MgCdTe2 (R3m), electrons
functional: HSE06 with spin–orbit coupling
S (300 K, doping 1e+18 cm⁻³): -246 μV/K
S (300 K, doping 1e+19 cm⁻³): -89 μV/K
S (300 K, doping 1e+20 cm⁻³): -24 μV/K

Sr₄GeTe₅ (I4)
functional: r2SCAN+rVV10 shifted to the HSE06 gap
RI (long-wavelength limit): 2.62
high-frequency dielectric constant: 6.85
n(589 nm): 2.92
optical birefringence (λ → ∞): 0.101
optical anisotropy Δn (589 nm): 0.145
absorption threshold for vertical transitions at α = 1 μm⁻¹: 2.91 eV

CaHf₂Zr₃N₆ (C2/m)
functional: DFT-r2SCAN
cell volume per atom: 12 A^3/atom

Bi contact to BAs(110)
functional: DFT-r2SCAN
areal energy density of the interface: 1.16 J/m²

Mg₂Zn₂Ga₇ (C2/m)
functional: DFT-r2SCAN
unscreened plasma energy of the conduction electrons: 6.52 eV
minimum Drude plasma frequency over polarization directions: 5.44 eV
energy of the lowest plasmon mode: 13.32 eV
plasmonic quality factor −ε_1/ε_2 at 633 nm: 1.2
solar energy absorption of an opaque layer: 18 %
visible light transmittance of a 10 nm film: 10 %

AcPd₄H₆ (P1)
functional: DFT-r2SCAN
CIELAB lightness L*: 67
color coordinate a*: 1
CIE b*: 5
C* value in CIELAB color space: 5

Cu₂CoSiS₄ (Pmn2₁)
functional: DFT-r2SCAN
calculated band-gap energy: 0.8 eV

Cd2ZnSe3 (Imm2)
functional: DFT-PBEsol
lowest optical phonon frequency at Γ (imaginary shown as negative): 39.16 cm^-1
κ_l,avg (300 K): 6.022 W/(m·K)
average lattice thermal conductivity of the isotopically pure crystal at room temperature: 6.150 W/(m·K)
measured: Cd2ZnSe3 (alloy, P63mc): thermal conductivity 2.449 W/(m K) (295 K, photopyroelectric diffusivity and effusivity)

MgCd2ZnSe4 (P3m1)
functional: DFT-PBEsol
Debye temperature (elastic): 205.4 K

Zr₂N₂Te (P3̄m1), under uniaxial strain of -0.75% in the [112̄0] direction
functional: DFT-r2SCAN
unit cell dimension a: 3.700 Å
lattice parameter c: 7.101 Å
ρ: 6.703 g/cm³
mean nearest-neighbour (NN) spacing: 2.353 Å
shortest Zr–neighbor distance in the first coordination shell: 2.164 Å
distance from Zr to its farthest first-shell neighbor: 2.173 Å

Rh₂ZnSi (P4/mmm)
functional: DFT-r2SCAN
average interband ε₂ between 800 and 2500 nm: 19

Hf₆C₅ (C2/m)
functional: DFT-r2SCAN
compression modulus: 209 GPa

Fr₂Li₃Br₅ (C2/m)
functional: r2SCAN+rVV10 shifted to the HSE06 gap
RI at 589 nm (4° from the c axis): 1.75
refractive index at 589 nm for light polarized along b: 1.75
refractive index at 589 nm for light polarized almost perpendicular to the bc plane: 1.77

Y₄Si₂O₇S₃ (I4₁/amd), p-type carriers
functional: DFT-HSE06
S (600 K, doping 1e+18 cm⁻³): 657 μV/K
S (600 K, doping 1e+19 cm⁻³): 459 μV/K
S (600 K, doping 1e+20 cm⁻³): 267 μV/K

MgGaAlSeS₂Te (P1), -0.8% (001) biaxial strain
functional: HSE12
calculated minimum direct energy gap: 3.341 eV
strain energy per atom: 0.491 meV per atom
average in-plane stress (tensile positive): -0.387 GPa

Mg2Sn2As3P (C2)
functional: r2SCAN+rVV10
cell volume per atom: 27 A^3/atom

Y₂Zn₅Ga₃ (P4̄m2)
functional: DFT-r2SCAN
imaginary part of the interband dielectric function at 0.5 eV: 41
imaginary part of the interband dielectric function at 0.75 eV: 30
imaginary part of the interband dielectric function at 1 eV: 21
imaginary part of the interband dielectric function at 1.25 eV: 28
imaginary part of the interband dielectric function at 1.5 eV: 25
imaginary part of the interband dielectric function at 2 eV: 21

La2RuRh3 (P63/mmc)
functional: DFT-r2SCAN
elastic tensor component C11: 218 GPa
elastic tensor component C12: 108 GPa
elastic tensor component C13: 106 GPa
elastic tensor component C33: 228 GPa
elastic tensor component C44: 27.2 GPa

CsTl₂LaI₆ (R3)
functional: r2SCAN+rVV10
E_hull: 76 meV per atom
E_coh: 3.15 eV per atom
ρ: 4.82 g/cm³
formation energy with SOC: -1.259 eV per atom

Fm-3m Rh(111) on P63mc BeO(0001)A
functional: r2SCAN+rVV10
shortest distance across the interface: 2.33 Å
interface dipole: 1.84 eV

Ba₈BiAs₃I₄ (R3̄m)
functional: r2SCAN+rVV10
shortest Ba–As bond length: 3.27 Å
shortest Ba–Bi bond length: 3.39 Å
shortest Ba–I bond length: 3.62 Å

LiMg(NH₃)₂(BH₄)₃ (P6₃/m)
functional: DFT-r2SCAN
B 2p electron count per atom (filled states): 2.8
occupied B 2p band center relative to the valence band maximum: -0.93 eV
N 2p electron count per atom (filled states): 4.4
occupied N 2p band center relative to the valence band maximum: -3.82 eV
H 1s electron count per atom (filled states): 0.8
occupied H 1s band center relative to the valence band maximum: -2.78 eV

TaTiVWS₈ (P2/m)
functional: SOGGA11
calculated band-gap energy: 0.0 eV

Ca₂Rh (Pnma)
functional: optB88-vdW
average DOS within approximately ±0.4 eV of the Fermi level: 0.498 states/eV per atom
energy relative to the Fm3̄m phase: -90.20 meV per atom

GaRh2Se4 (Fd-3m)
functional: DFT-HSE06
calculated band-gap energy: 0.0 eV

HoPS4 (I41/acd), at 300 K
functional: DFT-r2SCAN
a-axis lattice thermal conductivity: 1.4 W/(m·K)
lattice thermal conductivity κ_l in the b direction: 1.4 W/(m·K)
c-axis lattice thermal conductivity: 1.4 W/(m·K)

Ta₃Te₄Se₂ (C2/m)
functional: r2SCAN+rVV10
shear modulus G: 25.5 GPa
Young's modulus E: 62.4 GPa
Poisson's ratio (μ): 0.22
ρ: 8.81 g/cm³
bulk modulus: 31.5 GPa
A^U: 2.6

CaLaIn6 (P4/mmm)
functional: DFT-r2SCAN
unscreened plasma energy of the conduction electrons: 5.92 eV
minimum Drude plasma frequency over polarization directions: 5.85 eV
energy of the lowest plasmon mode: 11.66 eV
plasmonic quality factor −ε_1/ε_2 at 633 nm: 1.2
solar energy absorption of an opaque layer: 24 %
visible light transmittance of a 10 nm film: 22 %

double perovskite lanthanum zinc titanate, p-type carriers
functional: HSE06 with spin–orbit coupling
maximum PF/τ at room temperature: 15 ×10¹⁰ W/(m K² s)
maximum PF/τ at 600 K: 37 ×10¹⁰ W/(m K² s)
maximum PF/τ at 900 K: 47 ×10¹⁰ W/(m K² s)

Bi₂W₂O₉ (Pbcn), substitutional Sn impurity at the Bi site
functional: r2SCAN with HSE06 band edges
luminescence band width at room temperature for capture of a hole by the defect with charge -1: 0.62 eV

Zn₂InPN₄ (Pmn2₁)
functional: DFT-HSE06
high-frequency dielectric constant: 5.08
real part of the refractive index: 2.25
Δn: 0.068
normal-incidence reflectance below the band gap: 0.149
electronic contribution to the polarizability: 12.7 Å³ per formula unit

In₇Ag (P6̄m2)
functional: DFT-PBEsol
remark: doubtful: the cell and its end members may not have kept one structure
mixing enthalpy (reference states: Ag and In, both in space group P63/mmc): 42.33 meV per atom